DFT results

When silver tantalate (No. 12) (-1.6% biaxial strain in the (010) plane) is calculated with PET-OMAD-S (machine-learned potential), the volume is 14.1 Å³ per atom. In the lab, unstrained AgTaO3 (R3c) shows a volume of 12.10 Å³/atom (diffraction). When ordered MnRh2Ga0.5Al0.5 (No. 123) is calculated with r²SCAN, the plasma frequency is 4.02 eV, the rms Fermi velocity is 4.27 ×10⁵ m/s, the resistivity times mean free path is 14.0 ×10⁻¹⁶ Ω m², the lowest plasma frequency is 3.93 eV, the highest plasma frequency is 4.06 eV and the resistivity times mean free path along best axis is 13.7 ×10⁻¹⁶ Ω m². When CaAuC4 (No. 191) is calculated with r²SCAN, the density is 5.61 g/cm³, the cohesive energy is 6.22 eV/atom and the states at Fermi level is 0.32 per eV per atom. We ran GGA-PBEsol on MnFe2Pt2Ni5 (P4/mmm) (-0.5% uniaxial strain along [100]) and found that its volume is 11.8 Å³ per atom. We ran r²SCAN on CsTlCaF6 (Imma) and found that its computed least direct gap with spin-orbit coupling is 4.11 eV. We ran r²SCAN+D3(BJ) on ZrMoSe4 (No. 8) (on the lattice of TiMoSe4) and found that its density of states within about 0.2 eV of the Fermi level is 0.408 states/eV per atom. We ran LAK on a sheet of CaTlSCl (two layers, parallel, Tl over Ca) (remark: doubtful) and found that its ionization potential is 7.30 eV. When Cs2V3MoF12 (R-3m) is calculated with r²SCAN+U, the magnetisation is 0.43 T and the spin polarisation at Fermi level is 100 %.